Q: What does DFT-PBEsol give for CeFeC2 in Cc?
A: The theoretical bandgap energy is 0.00 eV.

Task: estimate the hybrid DFT (HSE06) result for CrNbSe5 in P21/m.
Answer: theoretical bandgap energy 0.00 eV

Q: What does hybrid DFT (HSE06) give for Ni3O4 in C2/m?
A: The theoretical bandgap energy is 1.48 eV.

Q: What does hybrid DFT (HSE06) give for ordered CdSe0.5S0.5 in I-42d?
A: The theoretical bandgap energy is 1.75 eV.

Q: What does DFT (LDA) give for Ag2BrCl3 in Pm?
A: The theoretical bandgap energy is 0.00 eV.

Task: estimate the DFT (LDA) result for CuScOTe in P4/nmm.
Answer: theoretical bandgap energy 0.49 eV

Task: estimate the hybrid DFT (HSE06) result for Ca3TaN3 in Cmcm.
Answer: theoretical bandgap energy 1.19 eV

In experiments on Co2FeGa (Fm-3m), the band gap is 0 eV (metallic, no gap).
Task: estimate the DFT-PBEsol result for Co2FeGa in Fm-3m.
Answer: theoretical bandgap energy 0.00 eV

Experiment gives unstrained CaF2 (Fm-3m) a band gap of 11.8 eV.
Q: What does evGW0@r²SCAN give for CaF2 in Fm-3m (-0.75% uniaxial strain along [111])?
A: The theoretical bandgap energy is 11.27 eV.

Q: What does DFT (r2SCAN) give for Ca2ThTe3S in Amm2?
A: The theoretical bandgap energy is 1.68 eV.

Task: estimate the r²SCAN+rVV10 result for InB3N4 in Cm.
Answer: theoretical bandgap energy 0.68 eV

Task: estimate the DFT (r2SCAN) result for Co2Ni8Rh in C2/m.
Answer: theoretical bandgap energy 0.00 eV

Q: What does r²SCAN+rVV10 give for C6H9ClN2 in P-1?
A: The theoretical bandgap energy is 3.92 eV.

Task: estimate the B3PW91 result for CdZnHg2STe3 in Amm2 (-2.4% biaxial strain in the (001) plane, other dimensions held).
Answer: theoretical bandgap energy 1.11 eV

Task: estimate the hybrid DFT (HSE06) result for In3Ga3P2Sb3As in P1.
Answer: theoretical bandgap energy 0.46 eV

Task: estimate the DFT (r2SCAN) result for LiAl3P2S2 in P-4m2.
Answer: theoretical bandgap energy 2.47 eV